Calculated properties

According to r2SCAN+rVV10, a (001) slab of tetragonal Ba₃Zr₂Se₇ (I4/mmm, tetragonal) (Se termination above Ba, from the bulk band edges) has a surface electron affinity of 3.89 eV. According to r2SCAN, zirconium sulfocarbide MAX phase has a room-temperature resistivity of 16.0 μΩ-cm. In the lab, it shows a resistivity of 176 μΩ cm (211 MAX phase, hexagonal, ceramic, 99.2% dense, 293.15 K, four-probe). According to r2SCAN+rVV10, TlAgSe (Pnma) has a formation energy per atom of -0.30 eV/atom. In the lab, it shows a formation enthalpy of -74.3 kJ/mol (298 K, EMF). According to r2SCAN, Zr2Mo3Co (R-3m) has a N(E_F) of 0.80 per eV per atom.